* GaSBr in Pca2₁: DFT (PBE) crystal density 3.20 g cm⁻³, E_hull (compound itself excluded from the hull) -25 meV per atom, atomization energy per atom 3.12 eV/atom
* Gd2CuP2 in P63/mmc: DFT (r2SCAN) net spin moment 0.00 μB per atom
* ordered W₀.₅Mo₀.₅O₃ in Amm2, nanosheet, number of layers: 2: rev-vdW-DF2 cleavage energy 0.30 J/m^2
* Cr2VMoO8 in Imm2: r²SCAN+U volume per atom 10.2 Å³/atom
* BaAlGeH in P3m1: HSE03 calculated band gap E_g 1.08 eV
* 2H-SnS₂ in P3̄m1, under an applied pressure of 1.5 GPa: PBE+D3(BJ) (remark: without LO-TO splitting) highest Γ-point phonon frequency 336 cm-1 [experiment: SnS2 (P-3m1) at ambient pressure: highest zone-centre phonon 339 cm⁻¹ (single crystal, room-temperature far-infrared reflectivity)]
* KBa2SbO in Cmcm: r²SCAN+rVV10 maximum phonon frequency ω_max at the Gamma point (no NAC) 390 cm-1, ν (strongest Raman line) 59 cm-1, differential Raman cross-section per unit volume of the most intense peak above 50 cm⁻¹ 347.3 10⁻⁹ per cm and steradian, total Raman dS/dΩ (non-LO modes with ω > 50 cm⁻¹) 951.4 10⁻⁹ per cm and steradian, integrated intensity of the strongest Raman mode normalized to the total spectral area 37 %
* KSeCN in Pbcm: r²SCAN+rVV10 calculated band gap E_g 3.99 eV
* ScPd₃ intermetallic in Pm3̄m, constrained to the YPd₃ lattice: DFT (PBEsol) mean distance to the closest neighbouring atom 2.869 Å, mean distance d_avg of the 12 nearest atoms from the Sc site 2.869 Å
* LiBF4 in I41/amd: PBE0 volume per atom 10.1 Å³/atom [experiment: LiBF4 (P3121): volume 12.67 Å³/atom (200 K, diffraction)]
* Hg₃Te₂ (mercury telluride) in P3̄m1: DFT (r2SCAN) net spin moment 0.00 μB per atom
* TlSbSe2 in P21/m: r²SCAN+rVV10 crystal density 7.18 g cm⁻³, E_hull (compound itself excluded from the hull) -24 meV per atom, atomization energy per atom 3.03 eV/atom
* K₂(ClF₄)(HF₂) in P2₁/c: hybrid DFT (HSE06) (remark: without LO-TO splitting) highest Γ-point phonon frequency 1455 cm-1
* PSF3 in Pnma: r²SCAN+D3 net spin moment 0.00 μB per atom
* Li5ZnAlSn in R3m: DFT (r2SCAN) lowest plasma energy ħω_p over all polarisations 6.01 eV, solar absorptance α_s (flat surface) 37 %, plasmonic quality factor −ε_1/ε_2 at 800 nm 3.13, R(800 nm) 84 %, visible light transmission (VLT) at 10 nm film thickness 55 %, variation of reflectance R with polarisation at 800 nm 1 points
* orthorhombic CsPbBr3 in Pnma: DFT (PBE) volume per atom 40.4 Å³/atom [experiment: volume 39.83 Å³/atom (diffraction)]
* TiOs intermetallic in Pm3̄m, constrained to the HfOs lattice: rev-vdW-DF2 calculated band gap E_g 0.00 eV [experiment: unstrained TiOs (B2, Pm-3m): band gap 0 eV (a metal, no gap)]
* La3PTe2 in I4/mmm: DFT (PBEsol) Fermi-level density of states 0.387 states/eV per atom
* CaSnS₂ (calcium tin sulfide) in R3̄m: vdW-DF3-opt2 net spin moment 0.00 μB per atom
* hcp Cd, [0001], [112̄0] shear strain component = +3%: PET-OMat-S (machine-learned potential) lowest ω_opt(Γ) (< 0 if imaginary) 21.41 cm-1
* Ca₃In₄N₂ (calcium indium nitride) in I4/mmm: r²SCAN+rVV10 maximum plasma frequency over all directions 6.09 eV, difference between the maximum and minimum plasma frequencies 5.34 eV
* Eu₂ZnH₄Br₂ in C2: DFT (r2SCAN) (remark: the magnetic order is undecided) net spin moment 1.56 μB per atom
* C-doped GaAs (10^19.5 cm⁻³) grown at 550 °C with an anion share of 0.3: r²SCAN log10 of the hole concentration in cm⁻³ 18.71, acceptor level above the valence band maximum 0.0202 eV, log₁₀ of the charge carried by compensating defects in e per cm³ 18.95, thermodynamic supersaturation 1.53 eV
* NaGd₂CuS₄ (sodium gadolinium copper sulfide) in Cmcm: DFT (PBE) crystal density 4.89 g cm⁻³, E_hull (compound itself excluded from the hull) 0 meV per atom, atomization energy per atom 4.66 eV/atom